compound; space group; system; method; remark; result; experiment
La₆Sn₃Se₂; No. 139; -; HSE06; -; theoretical band gap 0.00 eV; -
KBeScTe₃; No. 63; -; r2SCAN+rVV10; -; "hull distance 23 meV/atom; energy of cohesion 3.88 eV/atom; density 4.50 g/cc; formation energy E_f calculated with spin–orbit coupling (SOC) -1.111 eV/atom"; -
Tl₃Ca₂TaS₆; No. 12; -; r2SCAN+rVV10; -; "hull distance 29 meV/atom; energy of cohesion 4.52 eV/atom; density 6.06 g/cc; formation energy E_f calculated with spin–orbit coupling (SOC) -1.288 eV/atom"; -
LiBa₂ReN₄; No. 11; -; r2SCAN; -; "dNN(Re–N) 1.80 Å; dNN(Li–N) 1.94 Å; dNN(Ba–N) 2.78 Å"; -
Ir₄Co₃Ni₃; No. 59; 2 + 2 superlattice; PBEsol; -; "D(E) averaged from about 0.4 eV below to about 0.4 eV above EF 1.399 states/eV per atom; degree of spin polarisation around EF -13.78 %; highest spin magnetic moment among all atomic sites 1.498 Bohr magnetons"; -
RuCuPtAl; No. 216; -; PET-OMat-S (machine-learned potential); -; cell volume per atom 14.1 Å³ per atom; -
TiAgB; No. 63; -; MACE-MPA-0 (machine-learned potential); -; minimum optical phonon frequency ω_min at the Γ point (imaginary modes negative) 108.0 cm^-1; -
Ba₂As; No. 36; -; r2SCAN+rVV10 shifted to the HSE06 gap; -; "theoretical blueshift of the absorption onset from the bandgap 0.20 eV; direct absorption onset at α = 10 μm⁻¹ 1.07 eV; linear absorption coefficient (direct transitions, 589 nm) 23 per μm; photovoltaic efficiency limit of a 0.5 μm film from direct optical transitions 9.5 %"; -
TmMoO₄Cl; No. 12; electrons as charge carriers; HSE06; -; "Seebeck coefficient S at T = 300 K and doping concentration 1e+18 cm⁻³ -537 uV/K; Seebeck coefficient S at T = 300 K and doping concentration 1e+19 cm⁻³ -340 uV/K; Seebeck coefficient S at T = 300 K and doping concentration 1e+20 cm⁻³ -158 uV/K; Seebeck coefficient S at T = 300 K and doping concentration 1e+21 cm⁻³ -41 uV/K"; -
In₅P₃S₃; No. 8; temperature: 300; Boltzmann equation in r2SCAN; -; "orientation-averaged phonon thermal conductivity at 300 K from r²SCAN Boltzmann transport calculations 9.57 W m-1 K-1; 300 K lattice thermal conductivity (LTC) in the lowest-κ direction from r2SCAN Boltzmann transport calculations 8.20 W m-1 K-1; κL anisotropy (max/min) at 300 K from the r²SCAN phonon BTE 1.27; average phonon linewidth-to-frequency ratio at 300 K from the Boltzmann transport equation with r2SCAN 1.00 %; coherence fraction κC/(κP + κC) at 300 K from r2SCAN BTE calculations 0.69 %"; -
C14H36Cd2Cl8N6; P-1; -; r2SCAN+rVV10; -; "hull distance 138 meV/atom; energy of cohesion 3.92 eV/atom; density 1.87 g/cc"; -
K₂LaBiTe₄; No. 10; -; r2SCAN+rVV10; -; "hull distance 11 meV/atom; energy of cohesion 3.56 eV/atom; density 5.19 g/cc; formation energy E_f calculated with spin–orbit coupling (SOC) -1.190 eV/atom"; -
C₃H₁₀Cd₂N₂Se₂; No. 36; -; r2SCAN+rVV10; -; "me* along c 0.36 m_e; electron effective mass along b 0.39 m_e; electron effective mass along the a axis 6.2 m_e"; -
Sc2OSe2; C2/m; -; HSE06; -; "theoretical minimum direct band gap 2.48 eV; theoretical energy gap including spin-orbit interaction 1.90 eV"; -
PbC₄NH₅S₂; No. 2; -; r2SCAN; -; "mean Bader atomic volume of nitrogen 13.7 Å^3; mean Bader atomic volume of hydrogen 5.7 Å^3; mean Bader atomic volume of lead 30.6 Å^3; mean Bader atomic volume of carbon 9.5 Å^3; mean Bader atomic volume of sulfur 28.9 Å^3"; -
1T-manganese diselenide; -; -; r2SCAN+rVV10; -; cell volume per atom 20.8 Å³ per atom; MnSe2 (Pa-3): volume = 22.02 Å³/atom (diffraction)
Rb₂PbO₃; No. 36; (110)-oriented surface; HSE06, as a correction to r2SCAN+rVV10; -; "HSE06 depth of the valence band maximum below the vacuum level 4.03 eV; EA (HSE06, most stable surface) 1.24 eV"; -
Lu₃AlO₆; No. 148; -; r2SCAN; -; "mean Bader atomic volume of lutetium 12.1 Å^3; mean Bader atomic volume of aluminum 3.3 Å^3; mean Bader atomic volume of oxygen 14.0 Å^3"; -
In₃GaN₄; No. 8; In 3d core level, reference: indium, in space group 139; r2SCAN; -; "BE relative to the VBM 442.98 eV; shift in binding energy -0.92 eV; core-level shift in the initial-state approximation -1.98 eV; BE shift due to core-hole screening 1.06 eV"; -
Bi₄SSeTe₄; No. 6; -; PET-OMAD-S+D3(BJ) (machine-learned potential); without LO-TO splitting; highest optical phonon frequency at Γ 208 cm^-1; -
TaSiN₂H; No. 156; (0001)-oriented surface; r2SCAN+rVV10; may be polar; surface formation energy 0.28 J m⁻²; -
K₂TlIn₉Ga₆O₂₄; No. 164; -; r2SCAN; -; "modulus of elasticity in shear 65 GPa; Young's modulus (Y) 171 GPa"; -
LiI; -; I migration by the vacancy mechanism, rock-salt, charge +1; r2SCAN; -; migration barrier for a nearest-neighbor hop of 4.26 Å 0.67 eV; -
ZnO(10-10) covered by YSb(100); -; -; r2SCAN+rVV10; this method failed a lab check: work of separation; interfacial work of separation 1.19 J m⁻²; -
Mn4AuGeC2; P-6m2; -; r2SCAN; -; absolute local spin moment on C including SOC 0.27 Bohr magnetons; -
BaCoF5; P212121; -; r2SCAN+U; -; "hole effective mass along b 4.7 m_e; hole effective mass along c 21 m_e; hole mass along the a-axis 38 m_e"; -
GdCoTeO₆; No. 163; -; r2SCAN+U; -; mean Gd spin magnetic moment including the spin polarization it induces 7 Bohr magnetons; -
Sr2BiRuO6; C2/m; -; r2SCAN; -; enthalpy of formation -2.03 eV/atom; -
Hg₃ZnS₄; No. 215; -; r2SCAN; -; enthalpy of formation -0.41 eV/atom; -
FePtZnCu; No. 119; -; PBEsol; -; "density 12.27 g/cc; average nearest-neighbour interatomic distance 2.608 Å; a-axis length 3.787 Å; cell length c 7.171 Å; ⟨d⟩ from the Zn site to its 12 NNs 2.631 Å"; -
baddeleyite-type hafnium oxide; -; Sn incorporated on the Hf sublattice next to Zr incorporated on the Hf sublattice; r2SCAN; -; "binding energy (positive means attraction) for (Sn(Hf)–Zr(Hf)) (q = 0) formed from Sn(Hf) (q = 0) + Zr(Hf) (q = 0) 0.01 eV; binding energy (positive means attraction) for (Sn(Hf)–Zr(Hf)) (q = -2) formed from Sn(Hf) (q = -2) + Zr(Hf) (q = 0) 0.06 eV"; -
CdSn₂F₆; No. 2; -; r2SCAN+rVV10; -; "number of electrons in occupied 4d states per Cd atom 10; occupied Cd 4d band center relative to the valence band maximum -6.82 eV; number of electrons in occupied 5s states per Sn atom 1.6; occupied Sn 5s band center relative to the valence band maximum -3.38 eV; number of electrons in occupied 5p states per Sn atom 0.9; occupied Sn 5p band center relative to the valence band maximum -3.40 eV"; -